Simulation summary

| compound | symmetry | system | method | calculated bandgap [eV] | expt. |
|---|---|---|---|---|---|
| MgB2O4 | C2/c | - | r2SCAN | 7.64 | - |
| monoclinic ordered AlTe0.5Se0.5 | P2_1/m | - | HSE06 | 1.90 | - |
| cubic Cs3BiSe3 | P2_13 | - | r2SCAN+rVV10 | 2.32 | - |
| cubic AgMo3 | Pm-3m | on the lattice of AgAl3 | PBEsol | 0.00 | - |
| CoSn | Pm-3m | - | PBEsol | 0.00 | CoSn (P6/mmm): band gap 0 eV (metallic, no gap) |
| monoclinic Sn2GeS2Se4 | Cm | - | HSE06@PBE | 0.78 | - |
| Ge2SeS | R3m | - | r2SCAN+rVV10 | 0.31 | Ge2SeS (alloy, Pnma): band gap 1.38 eV (polarised absorption and photoreflectance) |
| KTlSe2 | I-4m2 | - | HSE06 | 1.02 | - |
| monoclinic In3GaTe2Se2 | C2 | -2.4% uniaxial strain along [001] | HSE06 | 0.70 | - |
| triclinic MgSiH2F8 | P-1 | - | evGW0 | 14.18 | - |
| zinc-blende gallium(III) arsenide | - | at 6 GPa | PBEsol | 0.97 | GaAs (cubic, F-43m) at ambient pressure: band gap 1.4 eV (298 K) |
| cubic Li4Zn3CdAs4 | P-43m | - | r2SCANh | 1.56 | - |
| orthorhombic Rb2Ni3S4 | Fmmm | - | HSE06 | 2.25 | - |
| PdF3 | R-3c | - | PBE | 0.00 | - |
| Na2LiBe2F7 | P-421m | - | DD-RSH-CAM | 14.72 | - |
| monoclinic Cs2ScGaS4 | C2 | - | HSE06 | 3.92 | - |
| chalcopyrite silver aluminum diselenide | I-42d | - | DD-r2SCANH with spin-orbit coupling | 2.75 | band gap 2.55 eV (chalcopyrite) |
| orthorhombic LiC | Immm | +3% biaxial strain in the (010) plane | GW (G₀W₀@PBE) | 5.42 | - |
| rhombohedral yttrium hypocarbide | R-3m | +3% biaxial strain in the (0001) plane | PBE | 0.00 | unstrained Y2C (R-3m): band gap 0 eV (metallic, no gap) |
| tetragonal B2NP | P-4m2 | -0.5% uniaxial strain along [001] | LDA | 0.41 | - |
| triclinic KAuBr3Cl | P-1 | - | r2SCAN+rVV10 | 1.63 | - |
| K2LiInF6 | Fm-3m | - | an optimally tuned hybrid with spin-orbit coupling | 10.93 | - |
| rhombohedral Li3CaMg2N3 | R3m | - | HSE06 | 1.56 | - |
| CaPbTi2O6 | P4/mmm | - | PBEsol+U | 2.18 | - |